Formula, Space group, Functional, Remark, Highest zone-center phonon [cm-1], observed
InAlO3, R3m, PET-OMAD-S+D3(BJ) (machine-learned potential), without LO-TO splitting, 655, -
hcp scandium, -, DFT-PBEsol, without LO-TO splitting, 235, highest zone-centre phonon = 230.5 cm⁻¹ (inelastic neutron scattering)